Task: estimate the Stillinger-Weber (force field) result for Zn4SeS2Te (I-4).
Answer: atomic volume 22.8 Å3/atom

Q: What does r2SCAN give for Sc2NiPtGa4 (Amm2)?
A: The atomic volume is 16.1 Å3/atom.

Task: estimate the PET-OMAD-S (machine-learned potential) result for Pb4SSeSn2Te4 (C2, #5).
Answer: atomic volume 30.5 Å3/atom

Q: What does PBEsol give for SbSc2Te (Pmmn, #59)?
A: The atomic volume is 24.9 Å3/atom.

Q: What does r2SCAN+U give for Ag3F6I2Mn (C2/m, #12)?
A: The atomic volume is 18.7 Å3/atom.

Task: estimate the HSE06 result for F7Mn2Mo (C2221, #20).
Answer: atomic volume 13.6 Å3/atom

Q: What does PBEsol give for AuLa2LiO2S2 (P-4m2, #115)?
A: The atomic volume is 17.4 Å3/atom.

Task: estimate the MACE-MPA-0 (machine-learned potential) result for In2O4Pb (Fd-3m, #227).
Answer: atomic volume 16.0 Å3/atom

Q: What does r2SCAN give for Al3Ge3La (R-3, #148)?
A: The atomic volume is 23.5 Å3/atom.

Task: estimate the r2SCAN result for Ti2NiIr (Fm-3m).
Answer: atomic volume 14.2 Å3/atom

Task: estimate the r2SCAN result for Al3B16Mg4Sc (P6/mmm, #191).
Answer: atomic volume 9.1 Å3/atom

Q: What does r2SCAN give for Ba2O8Si2Ti (P4bm, #100)?
A: The atomic volume is 14.7 Å3/atom.
Measurements on it find a volume of 14.54 Å³/atom (diffraction).

Q: What does r2SCAN give for AuCuO2 (P63/mmc, #194)?
A: The atomic volume is 11.7 Å3/atom.

Task: estimate the r2SCAN+U result for BiUVO6 (P-31c).
Answer: atomic volume 13.9 Å3/atom

Q: What does r2SCAN give for BaCr2O8Sr (R-3, #148)?
A: The atomic volume is 15.3 Å3/atom.

Q: What does MACE-MPA-0 (machine-learned potential) give for B4Ta3 (Immm, #71) ((001) biaxial strain, ε = +1.2%)?
A: The atomic volume is 10.6 Å3/atom.
As measured, unstrained B4Ta3 (Immm) has a volume of 10.30 Å³/atom (diffraction).